trigonal Se (P3121), +0.8% biaxial strain in the (11-20) plane by rev-vdW-DF2 => calculated minimum direct energy gap 0.514 eV [measured: unstrained Se (P3221): smallest direct gap = 1.95 eV (at an unstated temperature)]
Ga2Te3 (gallium telluride) (I4_1md, no. 109) by GGA-PBEsol => calculated minimum direct energy gap 1.060 eV